{"compound": "Al2 Cu1 F2 O7 Si2", "space_group": "Pnma, orthorhombic", "method": "HSE", "theoretical lowest direct bandgap [eV]": 4.68}
{"compound": "C₈H₁₆CoO₁₂", "space_group": "P-1, triclinic", "method": "HSE", "theoretical lowest direct bandgap [eV]": 2.92}
{"compound": "Cd4GeS6", "space_group": "Cc", "method": "HSE", "theoretical lowest direct bandgap [eV]": 2.45, "experimental value": "band gap = 2.52 eV"}
{"compound": "F1 O2 Rb5", "space_group": "Cmcm, orthorhombic", "method": "HSE", "theoretical lowest direct bandgap [eV]": 1.42}
{"compound": "Al2 Se2 Sr1 Te2", "space_group": "Cccm, orthorhombic", "method": "HSE", "theoretical lowest direct bandgap [eV]": 3.32, "theoretical electronic band gap Eg with SOC included [eV]": 2.83}
{"compound": "Nb2 O6 Sr1", "space_group": "Pbcn, orthorhombic", "method": "HSE", "theoretical lowest direct bandgap [eV]": 5.37, "theoretical electronic band gap Eg with SOC included [eV]": 5.36, "experimental value": "Nb2 O6 Sr1 (P21/c): band gap = 4.18 eV (powder, UV-vis diffuse reflectance absorption edge)"}
{"compound": "Cd1 Po1", "space_group": "F-43m, cubic", "method": "HSE06+D3", "theoretical lowest direct bandgap [eV]": 0.27, "theoretical electronic band gap Eg with SOC included [eV]": 0.00, "ρ [g/cm3]": 7.34, "energy relative to the most stable decomposition products [meV/atom]": -139, "experimental value": "density = 7.2 g/cm³ (sphalerite)"}
{"compound": "K3 O6 Sr2 Ta1", "space_group": "C2/m, monoclinic", "method": "r²SCAN", "theoretical lowest direct bandgap [eV]": 4.21, "theoretical electronic band gap Eg with SOC included [eV]": 4.20}
{"compound": "Cs3PuBr7", "space_group": "Cm", "method": "r²SCAN+rVV10", "theoretical lowest direct bandgap [eV]": 0.83, "theoretical electronic band gap Eg with SOC included [eV]": 0.86}
{"compound": "F6 Li2 Sn1 Zn1", "space_group": "R3, rhombohedral", "method": "r²SCAN", "theoretical lowest direct bandgap [eV]": 4.12, "theoretical electronic band gap Eg with SOC included [eV]": 3.69}
{"compound": "Ba1 Fe1 O6 Pu1", "space_group": "P-31c, trigonal", "method": "r²SCAN+U", "theoretical lowest direct bandgap [eV]": 1.67, "theoretical electronic band gap Eg with SOC included [eV]": 1.29}
{"compound": "Hf1 O6 Ta3", "space_group": "R-3, rhombohedral", "method": "HSE", "theoretical lowest direct bandgap [eV]": 2.21}
{"compound": "FeMo3O6", "space_group": "R3", "method": "r²SCAN+U", "theoretical lowest direct bandgap [eV]": 1.67}
{"compound": "Rb2Al2P2O", "space_group": "C2/m", "method": "HSE", "theoretical lowest direct bandgap [eV]": 2.95, "theoretical electronic band gap Eg with SOC included [eV]": 2.88}
{"compound": "Ag2 Cu1 P1 Te4", "space_group": "I-4, tetragonal", "method": "HSE", "theoretical lowest direct bandgap [eV]": 0.53, "theoretical electronic band gap Eg with SOC included [eV]": 0.34}
{"compound": "N5 Sc3 W1", "space_group": "P1, triclinic", "method": "r²SCAN", "theoretical lowest direct bandgap [eV]": 2.22}
{"compound": "Bi1 Cl6 K3", "space_group": "P4₂/m, tetragonal", "method": "HSE", "theoretical lowest direct bandgap [eV]": 4.93}
{"compound": "Ca2 N4 Np1 Sr1", "space_group": "Imma, orthorhombic", "method": "HSE", "theoretical lowest direct bandgap [eV]": 2.19}
{"compound": "Br6 Cd1 Sr2", "space_group": "P-3, trigonal", "method": "HSE", "theoretical lowest direct bandgap [eV]": 3.90, "theoretical electronic band gap Eg with SOC included [eV]": 3.77, "theoretical SOC-corrected minimum direct gap [eV]": 3.77}
{"compound": "Al1 F3", "space_group": "I4₁32, cubic", "method": "HSE", "theoretical lowest direct bandgap [eV]": 10.41, "experimental value": "Al1 F3 (R-3c): band gap = 11.0 eV (approximate value)"}
{"compound": "B2 CsI", "method": "r²SCAN+rVV10", "theoretical lowest direct bandgap [eV]": 4.61, "theoretical electronic band gap Eg with SOC included [eV]": 4.28, "experimental value": "band gap = 6.3 eV (B2 (CsCl-type))"}
{"compound": "B2 Lu1 O6 Sc1", "space_group": "R-3, rhombohedral", "method": "HSE", "theoretical lowest direct bandgap [eV]": 6.59, "theoretical electronic band gap Eg with SOC included [eV]": 6.58}
{"compound": "F1 O1 Sc1", "space_group": "Pbca, orthorhombic", "method": "r²SCAN", "theoretical lowest direct bandgap [eV]": 5.18}
{"compound": "perovskite-type RbNbO₃", "space_group": "Amm2, orthorhombic", "method": "r²SCAN", "theoretical lowest direct bandgap [eV]": 3.64}
{"compound": "C₆H₁₂Br₂N₄NiO₂", "space_group": "P2₁/c, monoclinic", "method": "r²SCAN+rVV10", "theoretical lowest direct bandgap [eV]": 2.59}
{"compound": "Li1 O12 Te2 V3", "space_group": "P-1, triclinic", "method": "r²SCAN", "theoretical lowest direct bandgap [eV]": 2.15, "theoretical electronic band gap Eg with SOC included [eV]": 2.15}
{"compound": "Ba1 N6", "space_group": "P2₁/m, monoclinic", "method": "GW (G0W0@r²SCAN)", "theoretical lowest direct bandgap [eV]": 6.90, "quasiparticle weight at the valence band maximum": 0.80, "Z_CBM": 0.83, "theoretical electronic band gap Eg with SOC included [eV]": 6.90, "theoretical SOC-corrected minimum direct gap [eV]": 6.90}
{"compound": "pseudowollastonite-type SrSiO₃", "method": "HSE", "theoretical lowest direct bandgap [eV]": 6.47, "ρ [g/cm3]": 3.63, "energy relative to the most stable decomposition products [meV/atom]": -67, "experimental value": "density = 3.65 g/cm³ (monoclinic)"}
{"compound": "Cu2 K2 O12 S3", "space_group": "P2₁2₁2₁, orthorhombic", "method": "HSE", "theoretical lowest direct bandgap [eV]": 3.81}
{"compound": "Li3CuNp2S6", "space_group": "C2/m", "method": "HSE", "theoretical lowest direct bandgap [eV]": 1.73}
{"compound": "C₁₄H₁₀ClNO₂", "space_group": "P-1, triclinic", "method": "r²SCAN+rVV10", "theoretical lowest direct bandgap [eV]": 3.93}
{"compound": "Na3 Nb1 Pb2 Se6", "space_group": "C2/m, monoclinic", "method": "r²SCAN+rVV10", "theoretical lowest direct bandgap [eV]": 0.55, "theoretical electronic band gap Eg with SOC included [eV]": 0.44}